* InMoO4 in C2/c: r2SCAN+U incompressibility 162 GPa
* AuPbAs in P3m1, constrained to the AuSbAs lattice: r2SCAN+SOC (remark: doubtful) mean carrier speed at the Fermi energy 9.413 10⁵ m/s
* vacancy-ordered double perovskite Cs2RuBr6: MACE-MPA-0 (machine-learned potential) volume per atom 37.0 Å^3/atom
* NaSrP (11-21) in P-62m: DFT-r2SCAN (remark: may be polar) specific surface energy 0.73 J m-2
* Sc2Se3 in C2/c, at 600 K: DFT-r2SCAN phonon frequency at which cumulative κ_lat reaches 50% of the total 46 cm-1, phonon frequency at which cumulative κ_lat reaches 90% of the total 123 cm-1
* CaI2 in P-3m1, T/K = 300: r2SCAN+rVV10 lattice contribution to the thermal conductivity 2.3 W/m-K, isotopically pure κph 2.3 W/m-K, lattice thermal conductivity κL for 100 nm grains 1.8 W/m-K, lattice thermal diffusivity (D_lat) 2.3 mm²/s, constant-volume heat capacity 1.00 MJ/(m³ K), specific-heat-weighted anharmonic phonon linewidth in percent of frequency 1.8
* Cs3Br2F in Cmcm: r2SCAN+rVV10 ΔE_hull 49 meV per atom, E_coh per atom 3.33 eV/atom, density 4.12 g/cm³
* double perovskite Sr2LaBiO6, T/K = 300: DFT-r2SCAN phonon thermal conductivity along the a axis 2.0 W/m-K, lattice thermal conductivity along the b axis 1.9 W/m-K, lattice thermal conductivity along [001] 1.9 W/m-K
* KGdNiO3 in Cmcm: r2SCAN+U principal component of the electric field gradient at the potassium site 1.51 ×10²¹ V/m², ηQ(K) 0.11, magnitude of e²qQ/h at the K site 2.20 MHz, highest K NQR frequency 1.10 MHz, principal component of the electric field gradient at the gadolinium site 21.1 ×10²¹ V/m², ηQ(Gd) 0.61
* MgCu5Ga7 in Imm2: DFT-r2SCAN Cu 3d orbital occupancy per atom 9.7, mean energy of the filled copper 3d states measured from the Fermi level -3.83 eV, Ga 4s orbital occupancy per atom 1.2, mean energy of the filled gallium 4s states measured from the Fermi level -6.63 eV, Ga 4p orbital occupancy per atom 2.4, mean energy of the filled gallium 4p states measured from the Fermi level -4.25 eV
* Cr3Al4 in I4/mmm, -2.4% (001) biaxial strain: DFT-PBEsol energy relative to the unstrained structure 11.71 meV per atom, avg. in-plane stress (+ = tension) -5.862 GPa
* Sc4NiPd3 in P4/mmm: DFT-r2SCAN unscreened free-electron (Drude) plasma energy 6.26 eV, lowest principal unscreened plasma frequency 6.02 eV, lowest bulk plasmon energy 11.11 eV, plasmonic quality factor −ε1/ε2 at 633 nm 0.53, solar absorptance αs (opaque) 38 %, daylight transmission at 10 nm thickness 54 %
* Ta2Nb2CN in P3m1, +2% biaxial strain in the (0001) plane: DFT-r2SCAN volume per atom 14.1 Å^3/atom
* PtCu2Al6 in Immm: DFT-r2SCAN density of states at the Fermi level with spin-orbit coupling 0.32 per eV per atom, cohesive energy with SOC 4.30 eV/atom
* Sr4Au2Bi5 in P2/m: r2SCAN+rVV10 Sr 4d projected DOS at the Fermi level (states/eV per Sr atom) 0.28, Au 5d projected DOS at the Fermi level (states/eV per Au atom) 0.049, Bi 6s projected DOS at the Fermi level (states/eV per Bi atom) 0.022, Bi 6p projected DOS at the Fermi level (states/eV per Bi atom) 0.49
* Sc5MnRh6 in Immm: DFT-r2SCAN Sc 3d orbital occupancy per atom 1.8, mean energy of the filled scandium 3d states measured from the Fermi level -2.68 eV, Mn 3d orbital occupancy per atom 5.4, mean energy of the filled manganese 3d states measured from the Fermi level -3.12 eV, Rh 4d orbital occupancy per atom 8.4, mean energy of the filled rhodium 4d states measured from the Fermi level -2.78 eV
* MnScAlS2Se2 in P1: DFT-HSE06 highest phonon frequency at q = 0 for the cell used in the calculation 424.6 cm-1, maximum site-projected spin moment 4.496 Bohr magnetons
* BaLa2IrO6(O2) in P2/m, at 300 K: DFT-r2SCAN lattice contribution to the thermal conductivity along a within one grain of size 100 nm 2.4 W/m-K, b-axis κph within one 100 nm crystallite 3.1 W/m-K, κL ∥ c (within one 100 nm grain) 1.9 W/m-K
* orthorhombic Ca2Ge(001)/cubic SrO(100) junction: r2SCAN+rVV10 with HSE06 band edges valence band offset Ev(Ca2Ge) − Ev(SrO) 3.64 eV, conduction band offset Ec(Ca2Ge) − Ec(SrO) -0.439 eV
* C12H10MnN2O6 in C2/c: r2SCAN + SOC MAE density 0.032 MJ/m³, magnetocrystalline energy 0.056 meV per magnetic atom
* Mn3Sn in P63/mmc: DFT-PBE volume per atom 14.3 Å^3/atom [measured: volume 15.77 Å³/atom (diffraction)]
* NdScSb in I4/mmm: DFT-r2SCAN formation energy per atom -1.02 eV/atom
* Rb2(SH)I in P21/m: evGW0 from r2SCAN minimum vertical QP gap in eigenvalue-only self-consistent GW with fixed W (evGW0) 6.36 eV
* La3SbSe2 in P-3m1: DFT-HSE06 calculated band gap 0.00 eV